{"formula": "monoclinic Sr2Co(OH)6", "sg": "P2_1/c", "xc": "r2SCAN+U", "atomic volume [A^3/atom]": 9.5, "experiment": "volume = 9.54 Å³/atom (298 K, diffraction)"}
{"formula": "monoclinic CeBePuN3", "sg": "P2_1/m", "xc": "r2SCAN", "atomic volume [A^3/atom]": 13.7}